Simulation summary

Q: What does vdW-DF2 give for Sn substituting for As (site 4 of 4) in In2GaPAs2 [Pm] (1 in 8) (remark: doubtful: the moment doesn't fit the electron count, so bands are partly filled on this k-mesh)?
A: The net spin magnetisation per cell is 0.554 μ_B and the maximum spin magnetic moment on a single atom is 0.114 μ_B.

Q: What does HSE06 + spin-orbit coupling give for negative charge carriers (e⁻) in SrMo₂O₄(AsO₄)₂ [P2₁/c, monoclinic]?
A: The Seebeck coefficient S at room temperature and doping concentration 1e+18 cm⁻³ is -676 μV/K, the Seebeck coefficient S at room temperature and doping concentration 1e+19 cm⁻³ is -478 μV/K, the Seebeck coefficient S at room temperature and doping concentration 1e+20 cm⁻³ is -282 μV/K and the Seebeck coefficient S at room temperature and doping concentration 1e+21 cm⁻³ is -104 μV/K.

Task: estimate the r2SCAN result for Cs₃MoO₃F₃ [R3, rhombohedral].
Answer: average volume per atom 21.6 Å3/atom

Task: estimate the SCAN+rVV10 result for Y2Pt4PbGe [P-3m1] (1 + 1 superlattice) (remark: doubtful: it includes the strain energy of another functional's geometry).
Answer: formation enthalpy -1.00 eV per atom

Task: estimate the r²SCAN+rVV10 result for IrO2H5Cl6 [C2/c].
Answer: average Bader volume of Ir 13.5 Å³, average Bader volume of O 16.9 Å³, average Bader volume of H 1.8 Å³ and average Bader volume of Cl 27.2 Å³

Task: estimate the HSE06 result for vanadium at the silicon position in amorphous Si₄₀N₄₀O₂₀ (at.%) (remark: this method missed its lab check in oxides; a learned potential made the glass; often inside a band).
Answer: trap level σ over sites (vertical transition -1 → -2, energies from Ev) 0.35 eV

Q: What does HSEsol give for silver iodate (AgIO₃) [Pca2₁, orthorhombic]?
A: The calculated VBM–CBM gap is 3.90 eV.
Experiment gives it a band gap of 3.4 eV (approximate value).

Task: estimate the r²SCAN+rVV10 shifted to the HSE06 gap result for SrLa₂Se₄ [Cmcm, orthorhombic].
Answer: calculated blueshift of the absorption onset from the bandgap 0.57 eV, direct optical absorption onset E_onset at 10 μm⁻¹ 3.08 eV, 589 nm absorption coefficient due to k-conserving transitions 0.00 per μm and ideal solar conversion efficiency of a 0.5 micron thick PV cell without phonon-assisted absorption 9.6 %

Task: estimate the r2SCAN result for Sc₃Ru₅Si₂ [P4/mbm, tetragonal].
Answer: ε2 at 0.5 eV excluding the intraband (Drude) term 70, ε2 at 0.75 eV excluding the intraband (Drude) term 29, ε2 at 1 eV excluding the intraband (Drude) term 21, ε2 at 1.25 eV excluding the intraband (Drude) term 25, ε2 at 1.5 eV excluding the intraband (Drude) term 16 and ε2 at 2 eV excluding the intraband (Drude) term 13

Task: estimate the PBEsol result for CaMg₂Sb₂ [P3̄m1, trigonal].
Answer: average volume per atom 27.8 Å3/atom
In experiments on CaMg2Sb2 (P-3m1), the volume is 28.51 Å³/atom (diffraction).

Q: What does PBEsol give for Ag3PO4 [P-43n]?
A: The onset of the high-absorption region (α ≥ 10/μm) is 3.638 eV, the spectral reflectance at 589 nm is 15.46 %, the RI at 589 nm is 2.277, the extinction coefficient k at 589 nm is 0.186, the RI at 193 nm is 1.817 and the extinction coefficient k at 193 nm is 0.986.
Experimentally, it has a refractive index of 1.975 (cubic H2_1, at 589 nm).

Task: estimate the r²SCAN+rVV10 result for C₆H₄CdN₆O₈Pb₂ [C2/c, monoclinic].
Answer: E_hull 0.0 meV per atom, E_coh 5.11 eV per atom, density 4.72 g/cc and formation enthalpy with spin-orbit coupling -0.833 eV per atom

Q: What does r2SCAN give for ScPdAl [P6̄2m, hexagonal]?
A: The N(EF) is 0.69 per eV per atom.

Q: What does r2SCAN give for Hf13S24 [P-1]?
A: The DOS at EF with SOC is 0.30 per eV per atom and the cohesive energy with SOC is 5.80 eV per atom.

Task: estimate the r²SCAN+rVV10 and r²SCAN result for Ba₂ScAlS₅ [Cmc2₁, orthorhombic] (remark: signs depend on the cell's orientation).
Answer: piezoelectric stress constant (e15) 0.06 C m⁻², piezoelectric stress constant (e24) -0.01 C m⁻², piezoelectric stress constant (e31) -0.10 C m⁻², piezoelectric stress constant (e32) 0.30 C m⁻² and piezoelectric stress constant (e33) -0.11 C m⁻²

Q: What does r²SCAN+rVV10 and r²SCAN give for Ge₃Te₂Se [P3m1, trigonal]?
A: The Fröhlich polaron constant α of conduction electrons is 0.270, the Eb (electron polaron) is 5.3 meV and the mean longitudinal optical phonon energy is 19 meV.

Task: estimate the r2SCAN result for InVSe₃ [P2₁/m, monoclinic].
Answer: average Bader volume of In 19.9 Å³, average Bader volume of V 11.2 Å³ and average Bader volume of Se 29.9 Å³

Q: What does r2SCAN give for zinc(II) sulfide (ZnS) [P3m1, trigonal] (remark: without LO-TO splitting)?
A: The highest optical phonon frequency at Γ is 342 cm-1.
In experiments on ZnS (F-43m), the highest zone-centre phonon is 277 cm⁻¹ (Raman scattering at room temperature).

Task: estimate the r2SCAN result for a (011) slab of La₆BO₆N₃ [Cmcm, orthorhombic] (terminated by ON (out of LaO₂N), with LaO (out of LaO₂N) and La beneath).
Answer: energy of occupied surface states above the valence band maximum 0.14 eV and direction-averaged surface stress (tensile positive) 0.3 N/m

Q: What does HSE06 give for Tl₂FePd₃S₆ [P3̄m1, trigonal]?
A: The calculated VBM–CBM gap is 0.92 eV.

Q: What does r²SCAN+rVV10 give for chalcopyrite silver indium diselenide?
A: The density is 5.72 g/cc, the signed distance to the hull of all other phases (positive above) is -18 meV per atom and the E_coh is 3.30 eV per atom.
As measured, AgInSe2 (I-42d) has a density of 5.81 g/cm³ (chalcopyrite, X-ray) and a cohesive energy of 3.122 eV per atom (mass spectrometry).

Q: What does r²SCAN+rVV10 give for K₂CeNpTe₄ [P2/m, monoclinic]?
A: The density-of-states mass of conduction electrons is 14 mₑ, the effective density of states in the conduction band at room temperature is 1.3e+21 per cm³, the energy offset of the next same-spin conduction band is 0.00 eV, the hole density-of-states effective mass is 25 mₑ, the hole effective density of states (Nv) at room temperature is 3e+21 per cm³ and the valence-band separation Ev1 − Ev2 within the VBM spin channel is 0.25 eV.

Task: estimate the PBEsol result for vanadium at the tantalum position in TaNb₃Mo [P1̄, triclinic] (substituted fraction x = 1/6).
Answer: substitution energy E_sub 0.26 eV

Task: estimate the r²SCAN+rVV10 shifted to the HSE06 gap result for NaPb₂InCl₈ [P2/m, monoclinic].
Answer: direct optical absorption onset E_onset at 1 μm⁻¹ 3.84 eV, calculated blueshift of the absorption onset from the bandgap 0.22 eV, direct optical absorption onset E_onset at 10 μm⁻¹ 4.22 eV, 589 nm absorption coefficient due to k-conserving transitions 0.00 per μm and ideal solar conversion efficiency of a 0.5 micron thick PV cell without phonon-assisted absorption 0.2 %

Task: estimate the r2SCAN result for Na₃CrV₃S₈ [R3m, rhombohedral].
Answer: chromium 3d density of states at the Fermi energy per eV per chromium atom 0.069, vanadium 3d density of states at the Fermi energy per eV per vanadium atom 0.82 and sulfur 3p density of states at the Fermi energy per eV per sulfur atom 0.11

Q: What does r2SCAN give for Sr₂ZnAsN [P2₁/m, monoclinic] (for T = 300 K)?
A: The lattice thermal conductivity is 3.8 W/(m K), the isotopically pure lattice thermal conductivity is 3.8 W/(m K), the lattice thermal conductivity of a polycrystal with 100 nm grains is 2.7 W/(m K), the lattice contribution to the thermal diffusivity is 2.2 mm²/s, the isochoric heat capacity per unit volume is 1.68 MJ/(m³ K) and the heat-capacity-weighted relative anharmonic linewidth (% of phonon frequency) is 1.6.

Q: What does r²SCAN+rVV10 give for (C₆H₄O₂)(C₆I₂F₄) [P1̄, triclinic]?
A: The electric field gradient Vzz at O is -18.7 ×10²¹ V/m², the EFG asymmetry parameter η at the O site is 0.36, the O quadrupolar coupling constant CQ (absolute value) is 11.6 MHz, the highest pure quadrupole resonance frequency of oxygen is 3.39 MHz, the electric field gradient Vzz at I is 128 ×10²¹ V/m² and the EFG asymmetry parameter η at the I site is 0.09.

Q: What does SevenNet-0 (machine-learned potential) give for La₃Ti₂N₆ [I4/mmm, tetragonal]?
A: The formation enthalpy is -1.49 eV per atom.

Q: What does r2SCAN give for RbCl₃ [R3̄m, rhombohedral]?
A: The average volume per atom is 43.5 Å3/atom.

Q: What does PBEsol give for RbK₃Na₂Sb₂ [P3m1, trigonal]?
A: The effective mass of electrons is 0.11 mₑ.

Task: estimate the r²SCAN+U result for BaNi₂F₆ [P3̄1m, trigonal].
Answer: electric field gradient Vzz at Ba -9.69 ×10²¹ V/m², EFG asymmetry parameter η at the Ba site 0.00, Ba quadrupolar coupling constant CQ (absolute value) 55.3 MHz, highest pure quadrupole resonance frequency of barium 27.7 MHz, electric field gradient Vzz at Ni 0.46 ×10²¹ V/m² and EFG asymmetry parameter η at the Ni site 0.00

Task: estimate the r²SCAN+U shifted to the HSE06 gap result for ferric borate (FeBO₃) [P6₃/mmc, hexagonal].
Answer: direct optical absorption onset E_onset at 1 μm⁻¹ 3.13 eV, calculated blueshift of the absorption onset from the bandgap 0.18 eV, direct optical absorption onset E_onset at 10 μm⁻¹ 3.30 eV, 589 nm absorption coefficient due to k-conserving transitions 0.00 per μm and ideal solar conversion efficiency of a 0.5 micron thick PV cell without phonon-assisted absorption 3.3 %